formula  space group  system  theory  remark  result  measured
hexagonal NaZn4Sb3  P-6m2  -  r2SCAN+rVV10  -  volume per atom 24.6 Å^3/atom  NaZn4Sb3 (P63/mmc): volume = 24.94 Å³/atom (295 K, diffraction)
B1 barium selenide  -  at 1.5 GPa  PBEsol  doubtful  direction-averaged CLTE at 300 K 11.47 ppm/°C  -
α-hafnium  -  (0001) in-plane biaxial strain of -2%  PBEsol  -  volume per atom 21.0 Å^3/atom  unstrained Hf (P63/mmc): volume = 22.35 Å³/atom (diffraction)
rhombohedral GaBr3Cl6  R-3  -  rev-vdW-DF2  -  total magnetic moment per atom 0.00 μB per atom  -
monoclinic Ac3SbSe3  C2  -  HSE06  -  theoretical min. direct gap 1.18 eV  -
LiB4Se3  R-3  -  r2SCAN  -  total magnetic moment per atom 0.00 μB per atom  -
CdB2O4  P63  -  r2SCAN  -  crystallographic density Dx 5.38 g cm⁻³; formation energy with respect to competing phases 6 meV/atom; E_coh per atom 5.80 eV/atom  -
chalcopyrite magnesium silicon nitride  I-42d  -  r2SCAN  -  r2SCAN electronic dielectric constant 4.16  -
AuInBi  F-43m  -  r2SCAN  -  crystallographic density Dx 10.82 g cm⁻³; formation energy with respect to competing phases 117 meV/atom; E_coh per atom 2.77 eV/atom; total density of states (TDOS) at EF 0.58 per eV per atom  -
cubic BaTaO3  Pm-3m  -  r2SCAN  -  avg. imaginary dielectric constant from band-to-band transitions (800–2500 nm) 0.2; mean absorption cross section per unit volume of a small sphere in water at wavelengths from 700 to 1350 nm 48.8 μm² per μm³; mean absorption cross section per unit volume of a small sphere in water at wavelengths from 400 to 700 nm 17.2 μm² per μm³  -
monoclinic Sr2Cu2HfS5  C2/m  -  r2SCAN  without LO-TO splitting  ω_max(Γ) 336 cm^-1  -
2H-tin disulfide  P-3m1  -  r2SCAN0  -  theoretical electronic band gap 2.94 eV  band gap = 2.3 eV (hexagonal)
B4 zinc oxide  -  (0001) in-plane biaxial strain of +3.6%  HSE06@PBE  -  theoretical electronic band gap 2.57 eV  unstrained ZnO (hexagonal, P63mc): band gap = 3.3 eV
EuOs4Sb12  Im-3  -  r2SCAN  -  crystallographic density Dx 9.58 g cm⁻³; formation energy with respect to competing phases -17 meV/atom; E_coh per atom 4.04 eV/atom; total density of states (TDOS) at EF 0.78 per eV per atom  -
beta-brass (CuZn)  Pm-3m  -  PBE  -  elastic stiffness c44 83.13 GPa; Poisson's ratio (Voigt–Reuss–Hill average) 0.368  C44 = 82.4 GPa (single crystal), Poisson's ratio = 0.356 (298 K, adiabatic, Hill average of single-crystal elastic constants, ultrasonic)
hexagonal Ca3TlN  P6_3/mmc  -  r2SCAN+rVV10  -  volume per atom 25.2 Å^3/atom  -
tetragonal CaB2C2  I4/mcm  -  r2SCAN+rVV10  -  crystallographic density Dx 2.72 g cm⁻³; E_coh per atom 6.49 eV/atom  -
KNa2Cu3As2  R-3m  -  r2SCAN  -  volume per atom 20.6 Å^3/atom  -
LiCaCuF6  P-31c  -  r2SCAN  -  crystallographic density Dx 3.47 g cm⁻³; E_coh per atom 4.32 eV/atom  -
Mg2Zn2Ta2O9  P-3c1  -  HSE06  -  theoretical electronic band gap 5.44 eV  -
trigonal arsenic triselenide  P-3m1  -  r2SCAN+rVV10  -  crystallographic density Dx 5.50 g cm⁻³; E_coh per atom 2.94 eV/atom  As2Se3 (amorphous): density = 4.62 g/cm³ (290 K); As2Se3 (phase not stated): cohesive energy = 2.93 eV per atom (heats of formation)
hexagonal RbMn2Cl5  P6/mmm  -  r2SCAN+U  -  total magnetic moment per atom 0.00 μB per atom  -
rhombohedral MgHgSe2  R3m  -  PBE  -  formation energy from the elements -0.71 eV/atom  -
HgZn2Cl6  C2/m  -  r2SCAN+rVV10  -  crystallographic density Dx 4.20 g cm⁻³; E_coh per atom 2.51 eV/atom  -